DFT results

Measurements on TeO2 (P41212) find a density of 5.9 g/cm³ and a cohesive energy of 3.57 eV per atom (heats of formation).
Q: What does r2SCAN meta-GGA give for α-TeO2?
A: The density ρ is 5.86 g/cc, the ΔE vs. competing phases is -63 meV per atom and the cohesion energy is 3.71 eV per atom.

Task: estimate the r2SCAN meta-GGA result for ScBeCF [P-3m1, #164].
Answer: density ρ 3.24 g/cc, ΔE vs. competing phases -8 meV per atom and cohesion energy 5.88 eV per atom

Q: What does r2SCAN+rVV10 give for Mg2PdIn2 [P4/mmm, #123]?
A: The lowest principal plasma energy is 5.44 eV and the second-largest principal plasma energy ħω_p as a fraction of the largest is 1.

Task: estimate the r2SCAN+rVV10 result for SnSb4 [R-3m, #166].
Answer: V/N 28.8 Å^3/atom

Q: What does r2SCAN meta-GGA give for TiN (-3.6% [110] uniaxial strain, lateral dimensions fixed)?
A: The lowest zone-centre optic mode frequency (negative when imaginary) is 523.7 cm⁻¹.

Task: estimate the r2SCAN meta-GGA result for HgPd4Te3 [Imm2, #44].
Answer: density ρ 9.87 g/cc, ΔE vs. competing phases 26 meV per atom, cohesion energy 3.29 eV per atom and total DOS at the Fermi energy 0.54 per eV per atom

Q: What does VASP (PBE+U) give for the Si–Si complex in GaN?
A: The defect level above the VBM is 1.107 eV, the hole capture barrier height is 0.576 eV, the log10 of the capture coefficient for holes is -12.2 cm³/s and the electron capture coefficient (radiative) is 1.48 10⁻¹³ cm³/s.

Task: estimate the r2SCAN meta-GGA result for RbBaCl3 [R-3].
Answer: calculated energy band gap 5.83 eV

Measurements on Ti3Sb (Pm-3n) find a volume of 17.76 Å³/atom (diffraction).
Task: estimate the r2SCAN meta-GGA result for Ti3Sb [Cmme, #67].
Answer: V/N 18.0 Å^3/atom

Task: estimate the optB88-vdW result for LiMgRh [P-6m2, #187].
Answer: V/N 14.7 Å^3/atom

Experiment gives TlCl (Pm-3m) a smallest direct gap of 3.42 eV.
Task: estimate the GW (G0W0@PBE) result for TlCl [Fm-3m, #225].
Answer: calculated minimum vertical band gap 3.961 eV

Q: What does r2SCAN meta-GGA give for Sr4PtO6 [R-3c]?
A: The density ρ is 6.52 g/cc, the ΔE vs. competing phases is -83 meV per atom and the cohesion energy is 5.21 eV per atom.

Q: What does DFT (PBE) give for La2YScO6 [Cm, #8] (remark: doubtful: it includes the strain energy of another functional's geometry)?
A: The E_form is -3.30 eV per atom.

Task: estimate the r2SCAN meta-GGA result for PdZn [P2_13, #198] (nonmagnetic calculation).
Answer: density ρ 9.93 g/cc, cohesion energy 3.28 eV per atom and total DOS at the Fermi energy 0.398 per eV per atom

Task: estimate the DFT (PBE) result for the (110) facet of Heusler MnNi2Sb (8.4 Å slab).
Answer: work function 4.37 eV

Q: What does DFT (PBEsol) give for NiCuAl2 [P4/mmm, #123] (lattice parameters set to PtCuAl2 values)?
A: The magnetic moment per atom is 0.00 μB/atom.

Task: estimate the DFT (PBEsol) result for WMoC [I-4m2, #119].
Answer: V/N 12.1 Å^3/atom

Task: estimate the the Bethe-Salpeter equation for an X-ray absorption spectrum (on r2SCAN's bands) result for Sn(OH)Cl [C2/m, #12].
Answer: BSE absorption cross-section at the first O K-edge peak 2.917 Mb

Q: What does r2SCAN meta-GGA give for CeCo12B6 [R-3m, #166]?
A: The V/N is 9.8 Å^3/atom.

Q: What does SevenNet-l3i5 (machine-learned potential) give for NaAsCO [R3m, #160]?
A: The lowest zone-centre optic mode frequency (negative when imaginary) is 30.71 cm⁻¹.

Q: What does DFT (PBE) give for ZrRh3B2 [P6/mmm, #191]?
A: The density ρ is 9.16 g/cc, the ΔE vs. competing phases is 83 meV per atom, the cohesion energy is 6.61 eV per atom and the total DOS at the Fermi energy is 0.41 per eV per atom.

Task: estimate the r2SCAN, for the best-conducting or the mean polarisation result for TaNiP [Pnma] (remark: above a zero of ε1 at 0.25 eV that is too damped to count).
Answer: lowest plasmon excitation energy (polarization-averaged or polarized along the best-conducting direction) 22.95 eV

Q: What does r2SCAN+rVV10 give for Tl3SbTeSe2 [P21]?
A: The V/N is 31.7 Å^3/atom.

Measurements on unstrained Ta (bcc, Im-3m) find a resistivity of 12.4 μΩ cm (293 K).
Q: What does r2SCAN meta-GGA give for bcc Ta (+1% (001) biaxial strain)?
A: The electron-phonon resistivity at 300 K is 15.0 μΩ·cm.

Task: estimate the AM05 result for Ti2CO [R-3m, #166].
Answer: density of electronic states g(E) within roughly 0.2 eV on either side of the Fermi level 0.415 states/eV per atom and mean Fermi velocity ⟨vF⟩ 4.841 10⁵ m/s

Q: What does r2SCAN+rVV10 give for Pt3Pb2Te2 [Pmmn]?
A: The density ρ is 12.23 g/cc, the cohesion energy is 4.54 eV per atom and the total DOS at the Fermi energy is 0.255 per eV per atom.

Task: estimate the GFN1-xTB (tight binding) result for AlAs (-1.5% strain applied along the [110] axis).
Answer: E_strain 1.209 meV per atom and longitudinal stress in uniaxial tension (+) or compression (−) -1.220 GPa

Measurements on TiAl (phase not stated) find a band gap of 0 eV (metallic, no gap).
Task: estimate the PBE+SOC result for TiAl [P-3m1, #164].
Answer: calculated energy band gap 0.00 eV

When GaP (F-43m) at ambient pressure is measured, the hole mass is 0.5 m_e (mean value).
Q: What does r2SCAN meta-GGA give for GaP (P = 1.5 GPa)?
A: The reciprocal of the direction-averaged inverse hole effective mass is 0.229 m₀.

Q: What does r2SCAN+rVV10 give for ZrPdBi [F-43m, #216]?
A: The magnetic moment per atom is 0.00 μB/atom.

Task: estimate the PBE+D3(BJ) result for a nanosheet of PtSSe (two monolayers stacked with a 180° twist, selenium above platinum).
Answer: interlayer binding energy Eb of the two sheets 0.485 J m-2

Q: What does DFT (PBE) give for lacunar spinel AlMo4S8 [F-43m, #216]?
A: The calculated energy band gap is 0.00 eV.